When MnP-type nickel monosilicide (space group Pnma) is calculated with first-order quasi-harmonic phonons in HSE06 (with r2SCAN's k-mesh correction), the V(300 K) from first-order QHA with HSE06 is 11.93 Å3/atom and the proportion of the positive thermal expansion contribution cancelled by negative-Grüneisen phonons at 300 K in HSE06 is 0.00 %. In the lab, NiSi (Pnma) shows a volume of 12.10 Å³/atom (diffraction).
When RhBO₃ (space group R3̄c) is calculated with first-order quasi-harmonic phonons in HSE06 (with r2SCAN's k-mesh correction), the V(300 K) from first-order QHA with HSE06 is 8.99 Å3/atom and the proportion of the positive thermal expansion contribution cancelled by negative-Grüneisen phonons at 300 K in HSE06 is 4 %.
When CaRh₂O₄ (space group Pnma) is calculated with first-order quasi-harmonic phonons in HSE06 (with r2SCAN's k-mesh correction), the V(300 K) from first-order QHA with HSE06 is 10.82 Å3/atom and the proportion of the positive thermal expansion contribution cancelled by negative-Grüneisen phonons at 300 K in HSE06 is 0.00 %. As measured, it has a volume of 10.48 Å³/atom (diffraction).